Simulation summary

Compound, Symmetry, Functional, Remark, Result, lab value
O25Ti4W6, I-4, r2SCAN+U, the magnetic order is undecided, "max. atomic moment 0.63 Bohr magnetons; spontaneous magnetization 0.05 T; spin polarization ratio at the Fermi energy (absolute value) 89 %; lowest energy among non-FM spin configurations, referenced to FM 0.0 meV per magnetic atom", -
Fe3InSn2, P6/mmm, r²SCAN, -, "max. atomic moment 2.53 Bohr magnetons; spontaneous magnetization 0.00 T; spin polarization ratio at the Fermi energy (absolute value) 0.00 %; lowest energy among non-FM spin configurations, referenced to FM -18 meV per magnetic atom", -
double perovskite CaMnO6Ti2, P42mc, r2SCAN+U, -, "max. atomic moment 4.21 Bohr magnetons; spontaneous magnetization 0.00 T; lowest energy among non-FM spin configurations, referenced to FM -5 meV per magnetic atom", -
O5Ru2, C2/c, r²SCAN, -, "max. atomic moment 0.96 Bohr magnetons; spontaneous magnetization 0.00 T; spin polarization ratio at the Fermi energy (absolute value) 0.00 %; lowest energy among non-FM spin configurations, referenced to FM -105 meV per magnetic atom", -
Ba2FeSbS5, Pnma, r2SCAN+rVV10, -, "max. atomic moment 3.46 Bohr magnetons; spontaneous magnetization 0.00 T; lowest energy among non-FM spin configurations, referenced to FM -15 meV per magnetic atom", -
C3Ca2Mn2, C2/m, r²SCAN, -, "max. atomic moment 1.30 Bohr magnetons; spontaneous magnetization 0.00 T; spin polarization ratio at the Fermi energy (absolute value) 0.00 %; lowest energy among non-FM spin configurations, referenced to FM -11 meV per magnetic atom", -
Al8Fe4Th, I4/mmm, r²SCAN, -, "max. atomic moment 2.12 Bohr magnetons; spontaneous magnetization 0.00 T; spin polarization ratio at the Fermi energy (absolute value) 0.00 %; lowest energy among non-FM spin configurations, referenced to FM -19 meV per magnetic atom", "ordered moment 1 μB (powder, for Fe, 1.5 K, neutron diffraction)"
MnO4Ru, I41md, r²SCAN, -, max. atomic moment 2.47 Bohr magnetons; spontaneous magnetization 0.00 T; spin polarization ratio at the Fermi energy (absolute value) 0.00 %, -
Ag2IrO4, C2/m, r²SCAN, the magnetic order is undecided, "max. atomic moment 0.32 Bohr magnetons; spontaneous magnetization 0.11 T; spin polarization ratio at the Fermi energy (absolute value) 57 %; lowest energy among non-FM spin configurations, referenced to FM 2 meV per magnetic atom", -
Fe2Ti, P63/mmc, r²SCAN, -, max. atomic moment 2.52 Bohr magnetons; spontaneous magnetization 1.00 T; spin polarization ratio at the Fermi energy (absolute value) 4 %, -
MoSbO5, Cc, r2SCAN+rVV10, -, "max. atomic moment 0.25 Bohr magnetons; spontaneous magnetization 0.00 T; lowest energy among non-FM spin configurations, referenced to FM -24 meV per magnetic atom", -
ordered Sc3Se0.5S1.5, P21/m, r²SCAN, the magnetic order is undecided, max. atomic moment 0.14 Bohr magnetons; spontaneous magnetization 0.04 T; spin polarization ratio at the Fermi energy (absolute value) 15 %, -